GGA-PBEsol predicts that monoclinic CrN6Ti3V2 (space group C2/m, no. 12) has a magnetic moment of 0.14 μ_B/atom. r²SCAN predicts that orthorhombic BaCa2Sr10 (space group Fmmm, no. 69) has a magnetic moment of 0.00 μ_B/atom. r²SCAN predicts that trigonal Bi2Br3Cl3S3Se5W4 (space group P3, no. 143) has a magnetic moment of 0.00 μ_B/atom. r²SCAN+U gives monoclinic CrO8P2Pa (space group C2/m, no. 12) a magnetic moment of 0.42 μ_B/atom. r²SCAN+SOC gives D019 Fe3Ga (space group P63/mmc) (+1.6% uniaxial strain along [0001]) a magnetic moment of 1.81 μ_B/atom. r²SCAN gives Ca2Mg5P3N2 (space group I4/mmm) a magnetic moment of 0.00 μ_B/atom. r²SCAN+U gives Pb2ZnNpO6 (space group P21/c) a magnetic moment of 0.00 μ_B/atom. r²SCAN+U predicts that AgPbFeF6 (space group P42nm) has a magnetic moment of 0.00 μ_B/atom. r²SCAN+rVV10 gives hexagonal Cs6P4V (space group P63mc, no. 186) a magnetic moment of 0.09 μ_B/atom. GGA-PBEsol gives Ca2CrSbO6 (space group P21/c) a magnetic moment of 0.30 μ_B/atom. Experiment gives Ca2CrSbO6 (P21/c) a saturation moment per atom of 0.236 μB (powder, 5 K, magnetometry). MS-B86bl gives tetragonal La2MnNi3Si4 (space group P-4m2, no. 115) (cell parameters taken from La2Ni3MnGe4) a magnetic moment of 0.34 μ_B/atom. GGA-PBEsol predicts that NiRhPb3 (space group Pnma) has a magnetic moment of 0.00 μ_B/atom. r²SCAN predicts that orthorhombic Ba2F9Zn2 (space group Pnma, no. 62) has a magnetic moment of 0.08 μ_B/atom. r²SCANh predicts that orthopyroxene zinc metasilicate has a magnetic moment of 0.00 μ_B/atom. r²SCAN predicts that rhombohedral I6MoO18Rb2 (space group R-3, no. 148) has a magnetic moment of 0.00 μ_B/atom. r²SCAN+rVV10 predicts that hexagonal AcCsTe2 (space group P63/mmc, no. 194) has a magnetic moment of 0.00 μ_B/atom. r²SCAN gives monoclinic BiInLi2S4 (space group P2/c, no. 13) a magnetic moment of 0.00 μ_B/atom. r²SCAN+rVV10 gives Y3As2 (space group Pnma) a magnetic moment of 0.00 μ_B/atom. r²SCAN gives NaSmUO5 (space group P-1) (remark: 4f moments left out) a magnetic moment of 0.00 μ_B/atom. r²SCAN+rVV10 predicts that Ba3LaO4 (space group C2/m) has a magnetic moment of 0.00 μ_B/atom. r²SCAN predicts that hexagonal As4MgMn3Ru3 (space group P-6m2, no. 187) has a magnetic moment of 0.88 μ_B/atom. LDA+U predicts that the orthorhombic Ca2O4V(010) surface (space group Pbam, no. 55) (thickness t = 13.7 Å) has a magnetic moment of 0.14 μ_B/atom. LDA gives cubic Co4NbRh (space group F-43m, no. 216) (spin-parallel state) a magnetic moment of 0.94 μ_B/atom. r²SCAN predicts that orthorhombic BiEu2S4 (space group Pnma, no. 62) has a magnetic moment of 1.86 μ_B/atom.